Computed values

| formula | symmetry | case | theory | computed electronic band gap [eV] | measured |
|---|---|---|---|---|---|
| bismuth tantalate | P-1 | - | GW (G₀W₀@r²SCAN) | 4.50 | band gap 3.06 eV (powder, UV-vis diffuse reflectance) |
| MgAg2Cu | I4/mmm | +2.4% biaxial strain in the (110) plane | LDA | 0.00 | - |
| Co3NbO8 | P1 | - | HSE | 2.26 | - |
| ScInO3 | P63cm | - | HSE | 3.47 | - |
| ZnSiSbAs | I212121 | SL with (m, n) = (1, 1) | M06-2X | 3.06 | - |
| NaAc2TaS6 | R-3 | - | HSE | 1.88 | - |
| Au8InSn2 | C2/m | - | HSE03 | 0.00 | - |
| La5Si3N9 | Cmce | - | HSE | 2.92 | - |
| TlGaSb2O8 | Cmmm | - | HSE | 2.12 | - |
| TlBiCdBr6 | P-31c | - | r²SCAN+rVV10 | 3.23 | - |
| K5H4Br | R-3m | - | WC | 3.46 | - |
| Bi6RuO12 | P-1 | - | r²SCAN | 0.00 | - |
| Bi2SiTe5 | P-1 | - | r²SCAN+rVV10 | 0.32 | - |
| Ti2OsO6 | Pmma | - | r²SCAN | 0.00 | - |
| Y8Se3 | R-3m | - | r²SCAN+rVV10 | 0.00 | - |
| Sc2Ir11AuIn2 | I4/mmm | - | r²SCAN | 0.00 | - |
| Ca2SnS4 | Pbam | - | HSE | 1.71 | Ca2SnS4 (orthorhombic): band gap 2.32 eV |
| beta-silicon nitride | P63/m | - | DD-RSH-CAM | 7.00 | Si3N4 (amorphous): band gap 5.0 eV (298 K) |
| Y2CoCuC | P4/mmm | - | r²SCAN | 0.00 | - |
| In2Al5Sb7 | R3m | - | GGA-PBEsol | 0.57 | - |
| Rb2Pb4O7 | P-1 | - | HSE | 1.92 | - |
| TaVGa | Imma | - | r²SCAN+SOC | 0.00 | - |
| Cs3Sc3SnS8 | R-3m | - | HSE | 1.42 | - |
| GeSi2 | Imma | under 6 GPa | rMS-RPBEl | 0.65 | - |